Calculated properties

r2SCAN shifted to the HSE06 gap run on SrCa4P8 [C2/m] finished: refractive index at 589 nm nearly normal to the ab plane = 3.21, principal refractive index at 589 nm (3° from a) = 3.39, refractive index nb at 589 nm = 3.50
r2SCAN with HSE06 band edges run on CuH3Na2 [Cmce], Na_Cu defect finished: (+2/0) CTL above the VBM = 0.48 eV, (+2/0) CTL below the CBM = 3.17 eV, (0/-1) CTL above the VBM = 3.56 eV, (0/-1) CTL below the CBM = 0.08 eV
PET-OMAD-S (machine-learned potential) run on S5Sr6Te [C2/m] finished: lowest q = 0 optical phonon frequency ν_opt (minus sign if imaginary) = 78.50 cm⁻¹
r2SCAN+rVV10 run on AsK3Se11Ta2 [Cc] finished: n(K 3p) per atom summed over filled states = 6.0, mean energy of the filled potassium 3p states measured from the valence band edge = -13.44 eV, n(Ta 5d) per atom summed over filled states = 3.8, n(As 4s) per atom summed over filled states = 1.8, mean energy of the filled arsenic 4s states measured from the valence band edge = -10.54 eV, n(As 4p) per atom summed over filled states = 3.0
DFT-r2SCAN run on brannerite-type O6V2Zn [C2/m] finished: bulk modulus B0 = 61 GPa [measured: bulk modulus = 129 GPa (monoclinic ambient phase, 300 K, high-pressure synchrotron powder XRD)]
PBE0 run on AcLaSeTe3Tl2 [C2/m], biaxially strained by -0.5% in the (001) plane finished: calculated direct band gap = 2.636 eV
r2SCAN+rVV10 run on Mo3S4Se2 [P-6m2] finished: hull distance = 20 meV/atom, cohesive energy per atom = 4.86 eV atom⁻¹, calculated density = 5.44 g/cm3
optPBE-vdW run on Be3Cd2STe4 [R3m] finished: volume = 26.2 A^3/atom
DFT-r2SCAN run on CoNi8 [I4/mmm] (remark: without LO-TO splitting) finished: highest Γ-point phonon frequency = 281 cm⁻¹
DFT-r2SCAN run on Ac2H2IP [P-3m1] finished: hull distance = 0.0 meV/atom, cohesive energy per atom = 4.07 eV atom⁻¹, calculated density = 7.04 g/cm3, heat of formation with spin-orbit effects included = -1.336 eV atom⁻¹
DFT-r2SCAN run on BiHfPd6 [P4/mmm] finished: n(Bi 6p) per atom summed over filled states = 3.1, EF-referenced center of mass of the occupied Bi 6p partial DOS = -4.52 eV
r2SCAN with spin–orbit coupling run on AgSe2Tb [I4_1md] (remark: The undoped crystal's own electrons and holes change the coefficient by 10 μV/K or more up to 10¹⁸ per cm³ at 900 K, and the second set's often at heavier doping and lower temperature too. Those values hang on the gap, and on giving electrons and holes the same relaxation time. r2SCAN usually makes a gap too narrow. In the DFT code and without spin-orbit coupling, HSE06 gives these bands a gap of 1.43 eV) finished: Seebeck coefficient at zero doping and 600 K with 1/τ(E) ∝ DOS(E) = -786 μV/K, Seebeck coefficient at zero doping and 900 K with 1/τ(E) ∝ DOS(E) = -506 μV/K
DFT-r2SCAN run on GeO16Sn7 [Immm], evaluated at temperature T = 600 K finished: lattice thermal conductivity = 12 W m-1 K-1, κL (isotopically pure) = 12 W m-1 K-1, phonon thermal conductivity for a grain size of 100 nm = 8.4 W m-1 K-1, lattice thermal diffusivity = 3.7 mm²/s, volumetric heat capacity at constant volume = 3.23 MJ/(m³ K), anharmonic phonon line width in % of frequency (heat-capacity-weighted average) = 2.1
r2SCAN with HSE06 band edges run on AlCuSTe [Cc], F_S defect finished: ZPL (e⁻ capture at q = 0) = 1.31 eV, lattice relaxation energy for electron capture by the 0 charge state = 1.24 eV
DFT-PBEsol run on GaPd6 [R-3] (remark: doubtful: the cell is unstable against strain in DFT) finished: elastic stiffness constant C11 = 289.6 GPa, elastic stiffness constant C12 = 169.4 GPa, elastic stiffness constant C13 = 122.1 GPa, elastic stiffness constant C33 = 283.6 GPa, elastic stiffness constant C44 = 20.40 GPa
r2SCAN+U+rVV10 run on Cl4MnTl2 [P2_1/m] finished: magnetization M = 0.00 μB/atom